Laboratory data

PdCd (P4/mmm, Z = 1, 296 K, powder XRD) | measured | cell volume V 33.31 Å³
YCd4B3O10 (Cm, 36 atoms per cell, 293 K, diffraction) | measured | cell volume V 429.7 Å³
CuSeO3 (Pnma, 20 atoms per cell, 295 K, powder XRD) | measured | cell volume V 230.5 Å³
VCu2HO5 (P212121, 72 atoms per cell, 293 K, diffraction) | measured | cell volume V 775.3 Å³